Compound & Symmetry & Case & experiment & Functional & Remark & Result \\
\hline
PdCaO$_{3}$ & #62 & - & - & r²SCAN shifted to the HSE06 gap & - & calculated absorption onset relative to the band gap 0.28 eV; direct absorption edge (α = 10 μm⁻¹) 2.07 eV; direct-transition absorption coefficient α(589 nm) 12 per μm; ideal solar cell efficiency for a 0.5 μm thick absorber with direct absorption only 22.2 % \\
Mo$_{4}$UCaO$_{16}$ & #13 & - & - & r2SCAN & - & E_above_hull 0.0 meV per atom; cohesive energy per atom 5.92 eV atom⁻¹; ρ$_{calc}$ 4.84 g/cm^3; heat of formation with spin-orbit effects included -2.497 eV atom⁻¹ \\
K$_2$TiAt$_6$ & Fm-3m, #225 & - & - & r²SCAN+rVV10 & - & formation energy from the elements -0.96 eV atom⁻¹ \\
Pb$_{7}$Sb$_{2}$F$_{20}$ & #2 & - & - & r²SCAN+rVV10 & - & static relative permittivity 27.7 \\
GaPdCaGe$_{2}$ & #107 & - & - & r2SCAN & - & Pd–Ga nearest-neighbor distance 2.44 Å; Pd–Ge nearest-neighbor distance 2.49 Å; Ca–Ga nearest-neighbor distance 3.28 Å \\
Ti5Ga3S & P63/mcm & - & - & r2SCAN & - & Fermi-level density of states 0.57 per eV per atom \\
MgCrRh6 & P4/mmm & - & - & r2SCAN & - & average Bader volume of Mg 4.9 Å3; average Bader volume of Cr 9.4 Å3; average Bader volume of Rh 16.1 Å3 \\
Rb2Si2S5 & C2/c & - & - & r²SCAN+rVV10 & - & bulk-to-shear modulus ratio 2.16; longitudinal speed of sound 3.34 km/s; transverse speed of sound 1.78 km/s; mean sound velocity v$_{m}$ 1.99 km/s; Debye temperature 197 K; minimum lattice thermal conductivity κ$_{min}$ 0.42 W/m·K \\
Ca6N3IF2 & P-3m1 & - & - & r2SCAN & - & E_above_hull 28 meV per atom; cohesive energy per atom 4.43 eV atom⁻¹; ρ$_{calc}$ 3.50 g/cm^3; heat of formation with spin-orbit effects included -1.939 eV atom⁻¹ \\
Cd$_{4}$BeSe$_{3}$Te$_{2}$ & #44 & pressure: 1 GPa & - & DD-RSH-CAM & - & calculated electronic band gap 1.75 eV \\
CrBa$_{2}$SbO$_{6}$ & #225 & temperature: 300 K & - & r²SCAN+U & - & wavenumber below which vibrational modes carry 50% of the heat current 73 cm-1; wavenumber below which vibrational modes carry 90% of the heat current 213 cm-1 \\
NaPdNp2Se4 & Cmcm & - & - & r2SCAN & - & calculated electronic band gap 0.00 eV \\
UHICl & #160 & - & - & r²SCAN+rVV10 & - & E_above_hull 15 meV per atom; cohesive energy per atom 4.14 eV atom⁻¹; ρ$_{calc}$ 6.72 g/cm^3; heat of formation with spin-orbit effects included -1.329 eV atom⁻¹ \\
Al$_{2}$PtRu & #123 & - & - & HSE06 & - & bulk elastic modulus 224 GPa \\
Rb2Zr3OF12 & R-3m & - & volume 14.16 Å³/atom (diffraction) & r2SCAN & - & V/N 14.3 A^3/atom \\
Ir4Ga8B & I41/acd & - & - & r2SCAN & - & bulk elastic modulus 182 GPa \\
NaFe3Al9 & C2/m & - & - & r2SCAN & - & ρ$_{calc}$ 3.66 g/cm^3; energy relative to competing phases 60 meV per atom; cohesive energy per atom 3.79 eV atom⁻¹; density of states at the Fermi level 0.44 per eV per atom \\
SnMg$_{7}$ & #139 & - & - & PBEsol & - & near-Fermi-level density of states (DOS, window half-width ≈ 0.2 eV) 0.367 states/eV per atom; Hill-averaged shear modulus G$_{H}$ 23.08 GPa; VRH Young's modulus 58.22 GPa; C$_{11}$ 70.68 GPa; C$_{12}$ 26.90 GPa; C$_{13}$ 24.11 GPa \\
Al_Si substitutional impurity at the PtSi(001)∥Si(001) interface & - & areal density 0.84 × 10¹⁴ cm⁻² & - & r2SCAN & the Fermi level reaches a band edge; an idealized interface; this method failed its lab check & electron Schottky barrier height 0.66 eV; hole Schottky barrier height 0.12 eV \\
half-Heusler PtScSb & #216 & - & - & r2SCAN & - & bulk-to-shear modulus ratio 2.06; longitudinal speed of sound 4.67 km/s; transverse speed of sound 2.54 km/s; mean sound velocity v$_{m}$ 2.83 km/s; Debye temperature 304 K; minimum lattice thermal conductivity κ$_{min}$ 0.70 W/m·K \\
Ge$_{2}$SiN$_{4}$ & #74 & -2.25% biaxial strain in (001), no Poisson relaxation & - & PBEsol & - & calculated electronic band gap 2.36 eV \\
BiSr$_{2}$Cs$_{2}$As & #99 & - & - & r²SCAN+rVV10 & - & E_above_hull 19 meV per atom; cohesive energy per atom 2.79 eV atom⁻¹; ρ$_{calc}$ 4.49 g/cm^3; heat of formation with spin-orbit effects included -0.945 eV atom⁻¹ \\
AlZnY$_{2}$ & #123 & - & - & mBEEF & doubtful: it includes the strain energy of another functional's geometry & formation energy from the elements -0.44 eV atom⁻¹ \\
Y$_{3}$Te$_{4}$ & #221 & spin-orbit: if heavy & - & the Boltzmann equation for a metal (on r²SCAN's electron-phonon coupling, with PBEsol's spin-orbit correction) & - & electron-phonon resistivity ρ$_{e}$-ph at T = 300 K 34.66 uOhm cm; r2SCAN electron-phonon resistivity at 300 K in the lowest-resistivity direction, including any SOC correction 34.66 uOhm cm; ratio of worst-direction to best-direction resistivity in r2SCAN, after any SOC correction 1.00; electron MFP at 300 K (r²SCAN, incl. SOC correction if any) 9.9 nm; electron transport relaxation time τ$_{tr}$ at 300 K (Drude model, r2SCAN, incl. any SOC correction) 13.3 fs; r2SCAN resistivity of a square wire of width 8 nm at 300 K, including any spin-orbit correction 52.0 uOhm cm \\